{"compound": "LiOs", "space_group": "P4/nmm", "method": "GGA-PBE", "magnetic moment [μB/atom]": 0.00}
{"compound": "HfSnS₂Se₂", "space_group": "No. 6", "system": "free-standing 2D crystal, 2 layers", "method": "PET-OMat-S+D3(BJ) (machine-learned potential)", "cleavage energy [J/m2]": 0.35}
{"compound": "uranyl selenite (UO₂(SeO₃))", "space_group": "No. 11", "method": "r2SCAN+rVV10", "density [g/cm³]": 6.36, "energy above competing phases [meV/atom]": -28, "cohesive energy [eV/atom]": 5.51}
{"compound": "antifluorite dirubidium sulfide", "space_group": "No. 225", "system": "at 2 GPa", "experiment": "Rb2S (Fm-3m) at ambient pressure: volume 37.31 Å³/atom (diffraction)", "method": "GGA-PBEsol", "volume [Å³/atom]": 34.3}
{"compound": "lithium zirconium nitride (Li₂ZrN₂)", "space_group": "No. 164", "system": "+0.8% biaxial strain in the (0001) plane", "method": "GGA-PBEsol", "volume [Å³/atom]": 10.1}
{"compound": "TaNbP2", "space_group": "Pc", "method": "GGA-PBE", "bulk modulus [GPa]": 197}
{"compound": "SbNS2F6", "space_group": "C2/m", "method": "r2SCAN+D4", "formation energy [eV/atom]": -1.65}
{"compound": "ScMnP", "space_group": "P4/nmm", "method": "r²SCAN", "volume [Å³/atom]": 15.4}